Computed values

compound  symmetry  system  measured  functional  cell volume per atom [Å^3/atom]
tetragonal Sr2NiScPO3  P4/nmm  -  -  DFT (PBEsol)  15.2
In4Ga2Te3Se3  P3m1  -1.2% biaxial strain in the (0001) plane  -  r2SCAN+D3(BJ)  30.4
tetragonal La3Si2  P4/mbm  -  -  r2SCAN+rVV10  27.9
orthorhombic LiLaTe2  Pmmn  -  -  r2SCAN+rVV10  30.9
tetragonal Cs2LiLuI6  I4/mmm  -  -  DFT (r2SCAN)  42.3
CCl2F3I  Cmce  +1.2% uniaxial strain along [001]  -  r2SCAN+D3(BJ)-ATM  21.3
orthorhombic Zr2BN  Cmcm  -  -  DFT (r2SCAN)  12.9
monoclinic Ti3NiBi  P21/m  -  -  DFT (r2SCAN)  18.0
tetragonal AuSO4  I-4  -  AuSO4 (Pbca): volume = 14.71 Å³/atom (diffraction)  DFT (PBEsol)  13.5
tetragonal Ti2V2In  I4/mmm  -  -  DFT (r2SCAN)  16.8
triclinic AgZnAlTe3  P1  -  -  PET-OMAD-S+D3(BJ) (machine-learned potential)  28.3
tetragonal Nb2Ni3  P4/nmm  -  -  DFT (PBEsol)  13.3
rhombohedral Ta2W5  R-3m  -  -  PET-MAD-S 1.6 (machine-learned potential)  16.5
hexagonal TmCuGe  P63/mmc  -  -  DFT (r2SCAN)  18.2
A15 Ti3Pt  -  -  volume = 15.91 Å³/atom (diffraction)  PET-OMat-S (machine-learned potential)  16.0
tetragonal TiAu4  I4/m  uniaxially strained by +1.5% along [100]  -  r2SCAN-L  17.4